Calculated properties

Crystal	Symmetry	System	Theory	Remark	Result	observed
Rb$_2$HfCl$_6$(0001) surface	R$\bar{3}$	11.6 Å thick layer	MS-PBEl	-	surface IP 7.05 eV	-
ZnAlPS	R3m	-	r²SCAN	-	Kurtz–Perry effective second-harmonic generation coefficient d$_{KP}$ 11.7 pm/V; maximum second-order NLO coefficient d for co-polarized fundamental and SH waves 16.6 pm/V; Miller's delta 0.077 pm/V	-
LaAlWO$_6$	P312	-	GGA-PBEsol	-	ε$_s$ 27.5	-
Sr$_2$In$_2$Bi$_2$P	C2/m	-	r2SCAN+rVV10	-	L* value 76; a* (CIELAB colour) 3; CIELAB b* (+ yellow, − blue) 1; CIE 1976 a,b chroma 3	-
monoclinic In$_2$Ge$_2$O$_7$ (010)/trigonal Mg$_4$Ta$_2$O$_9$ (0001) interface	-	-	r2SCAN+rVV10	-	W$_{sep}$ 1.71 J m⁻²; shortest distance across the interface 1.90 Å; interface dipole (ID) 1.73 eV	-
V$_{0.238}$Ti$_{0.762}$Te$_2$	P$\bar{3}$m1	chemically disordered alloy	r2SCAN+rVV10	-	enthalpy of mixing -4.8 meV atom⁻¹; interaction parameter Ω -0.079 eV per shared site; spin magnetisation per atom 0.15 μB/atom; density 6.22 g cm⁻³; (V − V$_{Vegard}$)/V$_{Vegard}$ 0.2 %	-
P3221 SiO2(10-10) on Pnma LaBO3(100)	-	-	r2SCAN+rVV10 with HSE06 band edges	-	VBO (SiO$_2$ relative to LaBO$_3$) -0.778 eV; CBO (SiO$_2$ relative to LaBO$_3$) 0.352 eV	-
PdNb2S6	C2/m	P substituting for S (site 1 of 3), 1 in 18	r2SCAN+D3(BJ)	-	substitution energy E$_{sub}$ 1.75 eV	-
zero-dimensional perovskite Cs4PbBr6	R-3c	-	RPBE	the highest polar mode's	TO phonon frequency at Γ 87.5 cm^-1	-
HfZrSe$_4$	C2/m	-	r2SCAN+rVV10	-	elastic constant C$_{11}$ 32.5 GPa; elastic constant C$_{12}$ 9.1 GPa; elastic constant C$_{13}$ 12.5 GPa; elastic constant C$_{22}$ 119 GPa; elastic constant C$_{23}$ 24.6 GPa; elastic constant C$_{33}$ 112 GPa	-
YAG (Y$_3$Al$_5$O$_{12}$)	-	-	r²SCAN	-	bulk modulus B 187 GPa	bulk modulus = 178.2 GPa (ceramic)
monoclinic cesium bisulfate	-	free carriers (electrons)	r2SCAN + SOC	-	S at carrier concentration 1e+18 cm⁻³ and T = 900 K -547 μV/K; S at carrier concentration 1e+19 cm⁻³ and T = 900 K -350 μV/K; S at carrier concentration 1e+20 cm⁻³ and T = 900 K -166 μV/K	-
AuCu3-type PuPd$_3$	-	-	r²SCAN	-	density 13.2 g cm⁻³	-
CsTi$_3$GaSb$_4$	P6/mmm	-	r2SCAN+rVV10	-	volume per atom 28.3 A^3/atom	-
cristobalite SiO$_2$	P4$_1$2$_1$2	-	HSE06@PBE	-	calculated smallest direct gap 7.527 eV	SiO2 (P42/mnm): optical gap = 8.75 eV (single crystal, 290 K, optical absorption threshold)
Rb$_2$ZnO$_2$	P2$_1$/c	-	r²SCAN	-	elastic constant C$_{46}$ -1.4 GPa	-
Cs$_2$NaLiMn$_2$Te$_4$	C222	-	PBEsol+U	not the ground state	orientationally averaged effective hole mass (harmonic average) 0.601 mₑ; highest spin magnetic moment among all atomic sites 4.599 Bohr magnetons	-
CrAs2	Pnnm	-	r²SCAN	-	elastic constant C$_{44}$ 44.4 GPa; elastic constant C$_{55}$ 89.1 GPa; elastic constant C$_{66}$ 85.1 GPa	-
Cd$_3$O$_2$S	Cc	O$_{\mathrm{i}}$ center	r2SCAN with HSE06 band edges	-	number of unpaired spins in charge state +2 2; number of unpaired spins in charge state +1 1; number of unpaired spins in charge state 0 0.00	-
CdHg$_3$STe$_3$	R3m	-	LDA	-	volume per atom 31.4 A^3/atom	-
RaLa24As23	I422	-	r2SCAN+rVV10	-	formation energy -1.46 eV/atom	-
AgNb3O8	Ibam	O vacancy, site 8j at 0.11 0.57 0	DD-RSH-CAM	further charges may be stable	ε(2+/0) − E$_v$ 2.86 eV; E$_c$ − ε(2+/0) 0.91 eV	-
ZnNi$_9$O$_{10}$(10$\bar{1}$) surface	P$\bar{1}$	top layer 2 O (out of Ni$_2$O$_2$), then 2 Ni (out of Ni$_2$O$_2$), Ni$_2$O$_2$ and ZnNiO$_2$	r2SCAN+U	-	E$_{SS}$ − E$_V$ (filled surface states) 1.10 eV; depth of empty surface states below the conduction band minimum 0.98 eV; tensile surface stress τ averaged over in-plane directions 0.1 N/m	-
Zr$_5$O$_2$N	C2/c	-	r²SCAN	-	calculated bandgap 0.00 eV	-
SrMgAu$_4$Al$_2$	R$\bar{3}$m	-	r²SCAN	-	modulus of rigidity 31.6 GPa; Young's modulus 83.6 GPa; negative ratio of transverse to axial strain 0.32; density 9.85 g cm⁻³; incompressibility K 74.4 GPa; elastic anisotropy (universal index) 0.94	-
FeSi	P2$_1$/c	-	LDA	-	net magnetization 0.39 μB/atom	FeSi (phase not stated): saturation moment per atom = 0.1 μB (5 K, disordered alloy, per Fe atom, magnetisation measurements)
Cs$_2$LiMnH$_6$	P$\bar{3}$	neutral H$_{\mathrm{i}}$ center, 30-atom supercell, elemental reference states	HSE	doubtful: it includes the strain energy of another functional's geometry	formation enthalpy 0.67 eV	-
Bi$_4$In$_2$S$_9$	P$\bar{3}$c1	-	r2SCAN's bands fitted to HSE06's (with spin-orbit coupling)	-	band gap used in the calculation (HSE06 with spin-orbit coupling) 0.86 eV	-
wurtzite GaN	-	Mg$_{\mathrm{Ga}}$-Ca$_{\mathrm{Ga}}$ pair	r²SCAN	-	complex binding energy for Ca$_{\mathrm{Ga}}^{0}$ + Mg$_{\mathrm{Ga}}^{-}$ ⇌ (Ca$_{\mathrm{Ga}}$–Mg$_{\mathrm{Ga}}$)$^{-}$ (> 0 is attractive) 0.15 eV; complex binding energy for Ca$_{\mathrm{Ga}}^{-}$ + Mg$_{\mathrm{Ga}}^{-}$ ⇌ (Ca$_{\mathrm{Ga}}$–Mg$_{\mathrm{Ga}}$)$^{2-}$ (> 0 is attractive) -0.51 eV	-
SrGa$_2$As$_2$	P2/m	single Ga ↔ Sr site swap, charge: 0	r²SCAN	-	site-exchange energy for two neighboring atoms 1.78 eV	-
AgNi$_2$VS$_4$	P$\bar{4}$2m	-1.2% axial strain in the [110] direction	r²SCAN	without LO-TO splitting	maximum zone-center phonon frequency (no LO-TO splitting) 443 cm^-1	-
Hg2Zn3CdS2Se4	P1	-	r²SCAN	-	bulk modulus B 60 GPa	-